Calculated properties

When cubic aluminum nitride (F-43m, No. 216) (sheared by +2.4% between the [001] and [110] axes) is calculated with DFT (r2SCAN), the energy relative to the unstrained cell is 3.684 meV/atom and the shear stress is 4.717 GPa.
When rhombohedral Na7TaO6 (R3, No. 146) is calculated with DFT (r2SCAN), the lowest optical phonon at the zone centre (negative if imaginary) is 74.37 cm⁻¹, the mean electronic relative permittivity is 3.040, the long-wavelength refractive index (mean over directions) is 1.744 and the birefringence (extraordinary less ordinary index) is -0.023.
We ran DFT (r2SCAN) on orthorhombic La3NS3 (Pnma, No. 62) and found that its mean Bader charge (La) is 1.90 e, its mean Bader charge (N) is -1.67 e and its mean Bader charge (S) is -1.34 e.
When cubic TiIrCoAl (F-43m, No. 216) is calculated with r2SCAN+rVV10, the density of states within about 0.4 eV of the Fermi level is 0.293 states/eV per atom, the spin polarisation near the Fermi level is 96.37 % and the largest spin moment on one atom is 1.290 μB.
When orthorhombic Y2AgGe3 (Fmmm, No. 69) is calculated with DFT (r2SCAN), the mean interband ε2 from 800 to 2500 nm is 28.
We ran r2SCAN with HSE06 band edges on a nitrogen-for-oxygen substitution in Aurivillius-phase SBT (Cmc2_1, No. 36) (8b lattice site, (x, y, z) = (0.16, 0.32, 0.48), growth limit where this defect forms most easily) (remark: further charges may be stable) and found that its formation energy with Fermi level at valence band top (charge +3) is -2.18 eV, its formation energy with Fermi level at valence band top (charge +2) is 0.02 eV, its formation energy with Fermi level at valence band top (charge +1) is 2.13 eV, its formation energy with Fermi level at valence band top (charge 0) is 3.79 eV and its formation energy with Fermi level at valence band top (charge -1) is 5.27 eV.
We ran DFT (r2SCAN) on LaCuHf2N4 (Cmcm) (at 600 K) and found that its frequency below which heat is carried in 100 nm grains (50%) is 90 cm-1 and its frequency below which heat is carried in 100 nm grains (90%) is 300 cm-1.
When Mg2Ag3Ga4 (C2/m) is calculated with DFT (r2SCAN), the interband ε2 (3 eV) is 11 and the interband ε2 (5 eV) is 2.7.
We ran r2SCAN+U+rVV10 on tetragonal Sr2CuO2I2 (P4/mnc, No. 128) and found that its largest atomic moment is 0.58 μB, its magnetisation is 0.00 T and its lead of parallel spins over the best other order is -158 meV per magnetic atom.
We ran r2SCAN+rVV10 on Ag2Nb2S5 (Pnma) and found that its calculated least direct gap is 0.50 eV.
When orthorhombic BaAg2GeTe4 (I222, No. 23) is calculated with r2SCAN+rVV10, the reflectance (450 nm) is 34 %, the reflectance (550 nm) is 37 %, the reflectance (633 nm) is 33 % and the reflectance (650 nm) is 33 %.
When the (101) face of tetragonal NiCu4Al5 (P4/mmm, No. 123) (8.7 Å slab) is calculated with hybrid DFT (HSE06), the work function is 4.40 eV.
When Lu2Cu2O5 (Pna21) is calculated with DFT (r2SCAN), the distance to the next valence band of its spin is 0.00 eV.
We ran DFT (r2SCAN) on orthorhombic W3Al (Cmcm, No. 63) and found that its volume is 15.6 Å³ per atom.
We ran DFT (r2SCAN) on orthorhombic chromium monoboride and found that its density is 6.31 g/cm³, its energy above competing phases is 7 meV/atom, its cohesive energy is 5.26 eV/atom and its states at Fermi level is 0.53 per eV per atom. When it is measured, the density is 6.05 g/cm³ (orthorhombic (ξ), pycnometry).
When hexagonal Zr6Si2P (P-62m, No. 189) is calculated with DFT (r2SCAN), the volume is 19.4 Å³ per atom.
We ran DFT (r2SCAN) on interstitial hydrogen in orthorhombic LaAuO3 (Pbcm, No. 57) and found that its binding energy of one added H atom is -0.43 eV, its volume that one added H atom takes up is 3.6 Å³ and its change of the cell's net moment with one H atom added is 1 μB.
We ran r2SCAN+rVV10 with HSE06 band edges on wurtzite-derived Zn2PN3 (100)/orthorhombic ZnSiN2 (010) and found that its valence offset (film less substrate) is -0.157 eV and its conduction offset (film less substrate) is -0.824 eV.
We ran r2SCAN+rVV10 on SrSn3Se4 (Cmmm) and found that its shear modulus is 28.4 GPa, its Young's modulus is 72.3 GPa, its Poisson ratio is 0.27, its density is 5.63 g/cm³, its hydrostatic bulk modulus is 53.1 GPa and its universal anisotropy index is 2.4.
We ran GAM on trigonal RuNb3C2N2 (P3m1, No. 156) and found that its calculated band gap is 0.00 eV.
We ran DFT (r2SCAN) on the (010) face of monoclinic PZT 50/50 (Cm, No. 8) (top layer half a plane of O, then Pb2ZrTiO2, from the bulk band edges) and found that its surface ionization energy is 6.42 eV.
When cubic plutonium monobismuthide (Fm-3m, No. 225) is calculated with DFT-LDA, the elastic constant C12 is 5.13 GPa, the elastic constant C44 is 12.15 GPa, the largest spin moment on one atom is 4.880 μB, the Poisson's ratio (Hill average) is 0.292, the longitudinal speed of sound in a polycrystal is 2.858 km/s and the transverse speed of sound in a polycrystal is 1.550 km/s. Experiment gives it an ordered moment of 0.5 μB (for Pu).
We ran r2SCAN with HSE06 band edges on a missing oxygen atom in tetragonal tritin tetroxide (P4_2/mbc, No. 135) (8g (0.33, 0.83, 0.25), in the defect's most favourable growth limit) and found that its formation energy with Fermi level at valence band top (charge +2) is 0.17 eV, its formation energy with Fermi level at valence band top (charge +1) is 0.70 eV, its formation energy with Fermi level at valence band top (charge 0) is 1.37 eV, its formation energy with Fermi level at valence band top (charge -1) is 3.36 eV and its formation energy with Fermi level at valence band top (charge -2) is 5.62 eV.
We ran DFT (r2SCAN) on monoclinic LiSr2TcO6 (P2_1/c, No. 14) and found that its electron mass (along b) is 1.0 m_e, its electron mass (at 8° from a) is 1.1 m_e and its electron mass (at 8° from the normal to the ab plane) is 1.2 m_e.